According to DFT (r2SCAN), Ag3Ba in Pmmn, #59 has a number of electrons in occupied 5p states per Ba atom of 6.0, an occupied Ba 5p band center relative to the Fermi level of -14.30 eV, a number of electrons in occupied 4d states per Ag atom of 9.9 and an occupied Ag 4d band center relative to the Fermi level of -4.87 eV. According to DFT-PBEsol, CoSr2PO6 in Fm-3m, #225 has a density of states within about 0.2 eV of the Fermi energy of 0.376 states/eV per atom, an electron spin polarization in an energy window around E_F of -99.94 %, an isotropic shear modulus μ (Hill approximation) of 95.41 GPa, a VRH Young's modulus of 242.5 GPa, a maximum atom-resolved spin moment of 2.822 Bohr magnetons and an isotropic Poisson ratio (VRH) of 0.271. At the r²SCAN+U level, ZrNi2ZnO5 in Cmcm, #63 shows a largest local moment of 1.65 Bohr magnetons, a net magnetization of 0.00 T and an energy advantage of parallel spin alignment over the best alternative arrangement of -36 meV per magnetic atom. Measurements on HfGe2 (Cmcm) find a volume of 18.03 Å³/atom (diffraction). At the SevenNet-0 (machine-learned potential) level, HfGe2 in P6_222, #180 shows an atomic volume of 17.8 Å³/atom. According to DFT (r2SCAN), Cu3Si in C2/m has a G of 56.5 GPa, a tensile modulus of 152 GPa, a Poisson's ratio σ of 0.34, a density ρ of 7.79 g/cm³, an inverse volume compressibility of 161 GPa and an A_U of 1.4. According to r²SCAN shifted to the HSE06 gap, CaSrSi in P4/nmm, #129 has a theoretical absorption onset relative to the band gap of 0.25 eV, an energy at which direct absorption first reaches 10 per micrometre of 1.49 eV, a coefficient of direct absorption for 589 nm light of 31 per μm and an ideal solar cell efficiency η (thickness L = 0.5 μm, direct absorption) of 22.7 %. At the HISS level, the (101) surface of CuTiHf in P4/mmm, #123 (11.7 Å thin film) shows a density of states within about 0.2 eV of the Fermi energy of 0.476 states/eV per atom. According to DFT (r2SCAN), Ba5Ru2O11 in C2/c, #15 has an atomic volume of 15.5 Å³/atom. At the DFT (r2SCAN) level, ordered NaBr0.2Cl0.8 in R-3m, #166 shows a formation energy of -2.04 eV atom⁻¹. At the DFT (r2SCAN) level, Ga2AgPd3 in P4/mmm, #123 shows an intraband plasma frequency of 6.45 eV, a root-mean-square Fermi velocity of 8.91 ×10⁵ m/s, a bulk resistivity × electron mean free path of 11.0 ×10⁻¹⁶ Ω m², a minimum plasma frequency of 6.34 eV, a max. plasma freq. of 6.50 eV and a product of resistivity and electron mean free path along the most favourable axis of 10.3 ×10⁻¹⁶ Ω m². According to DFT-PBEsol, Zr3NiAuCuAl3 in P-6 has a theoretical bandgap of 0.00 eV. At the DFT (r2SCAN) level, RuCdSr2O6 in C2/m, #12 shows an electric field gradient (EFG) V_zz at ruthenium nuclei of 3.92 ×10²¹ V/m², a quadrupole asymmetry parameter for ruthenium of 0.46, an absolute value of the nuclear quadrupole coupling constant of ruthenium of 43.6 MHz and a highest Ru NQR frequency of 12.6 MHz. At the vdW-DF level, IrTi3 in Cmcm, #63 shows a density of states within about 0.2 eV of the Fermi energy of 1.006 states/eV per atom. At the vdW-DF2 level, InAu2Ag4 in Cm, #8 shows a density of states within about 0.4 eV of the Fermi energy of 0.304 states/eV per atom. According to r²SCAN+rVV10 with HSE06 band edges, the Mo(110) (Im-3m)/AlSb(110) (F-43m) interface (remark: this method failed a lab check: a barrier's change between two metals on one substrate) has an n-type Schottky barrier height of 0.69 eV and a p-type Schottky barrier height of 0.87 eV. According to r²SCAN+D3(BJ), YKSe2 in P-3m1, #164 (remark: without LO-TO splitting) has a highest Γ-point phonon frequency of 225 cm⁻¹. According to r²SCAN+rVV10, a-Se31Te30Sb28Ge11 (remark: a learned potential made the glass) has a density ρ of 5.304 g/cm³, a tensile modulus of 18.565 GPa, a ⟨CN⟩ of 2.567, an average bond distance of 2.675 Å and a ΔE_f of -0.094 eV atom⁻¹. According to r²SCAN+rVV10, C7H14N2O4 in P-1, #2 has a C44 of 4.5 GPa, a C55 of 9.2 GPa, a C66 of 7.2 GPa, a C14 of 1.5 GPa, a C15 of 3.4 GPa and a C16 of 5.4 GPa. At the DFT (r2SCAN) level, Pt4RhW in Pmmm, #47 shows a net magnetization of 0.23 Bohr magnetons per atom. At the DFT (r2SCAN) level, a random alloy of NbxMn1−xRh (x = 0.25) in Pm-3m, #221 shows a heat of mixing of -53.1 meV atom⁻¹, an enthalpic interaction parameter of -0.567 eV per shared site, a net spin moment m_s of 0.00 Bohr magnetons per atom, a density ρ of 9.49 g/cm³ and a unit-cell volume increase over the Vegard value of 1.3 %. At the DFT (r2SCAN) level, Ti2Sc2Sb2N in I4/mmm, #139 shows a density of states at the Fermi level of 0.48 per eV per atom. According to DFT (r2SCAN), Al2Zn3Sr3 in Cmcm, #63 (remark: metallic, and in good metals electrons carry most of the heat) has a K/G of 1.57, a compressional wave velocity of 4.05 km/s, a transverse speed of sound of 2.37 km/s, a Debye velocity of 2.63 km/s, a Debye temperature T_D of 264 K and a minimum phonon thermal conductivity of 0.56 W/m·K. At the DFT (r2SCAN) level, the ScB2/AlGaN2(10-10) metal-semiconductor junction shows an interface energy per unit area of 1.35 J/m2. According to r²SCAN+rVV10 with HSE06 band edges, the Ta2AlC(0001) (P6_3/mmc)/AlGaN2(010) (Pmc2_1) [wurtzite (10-10)] interface (remark: this method failed a lab check: a barrier's change between two metals on one substrate) has an n-type Schottky barrier height of 1.92 eV and a p-type Schottky barrier height of 2.47 eV.